r2SCAN+rVV10 gives Hf4C3Cl2 (P-3m1) a V/N of 15.3 A^3/atom.
r²SCAN gives SnGa4Hg3Ac2 (P-4m2) a V/N of 24.3 A^3/atom.
r²SCAN gives delafossite AgTmO2 a V/N of 15.7 A^3/atom.
r²SCAN predicts that PrK3S3 (R3c) has a V/N of 28.0 A^3/atom.
PBEsol predicts that Al2YScN4 (P4mm) has a V/N of 10.9 A^3/atom.
PBEsol gives Zn2SeTe (P-4m2) (+2% uniaxial strain along [001]) a V/N of 25.2 A^3/atom.
r²SCAN gives ScPt2Sn (Fm-3m) a V/N of 17.8 A^3/atom. As measured, it has a volume of 17.28 Å³/atom (diffraction).
r2SCAN+U+rVV10 gives MnWCl5 (C2/m) a V/N of 23.8 A^3/atom.
GFN1-xTB (tight binding) predicts that AlGa2As3 (I-4m2) (+2.25% uniaxial strain along [100]) has a V/N of 23.4 A^3/atom.
LDA predicts that zinc-blende ZnSe (F-43m) has a V/N of 21.6 A^3/atom. In experiments on ZnSe (F-43m), the volume is 22.76 Å³/atom (diffraction).
PBEsol gives V2AlC MAX phase (P63/mmc) (at 3 GPa) a V/N of 11.5 A^3/atom.
vdW-DF2 gives rock-salt ZrN (Fm-3m) a V/N of 12.9 A^3/atom. Experimentally, it has a volume of 11.99 Å³/atom (diffraction).
PBE predicts that Zn2STe (P3m1) (-2% biaxial strain in the (0001) plane) has a V/N of 23.9 A^3/atom.
r2SCAN+rVV10 predicts that PtCs6S2 (Pnma) has a V/N of 38.6 A^3/atom.
r2SCAN+rVV10 gives HgIn2Sn2 (P21/m) a V/N of 26.3 A^3/atom.
r²SCAN predicts that Li2RbCsO2 (Immm) has a V/N of 23.0 A^3/atom.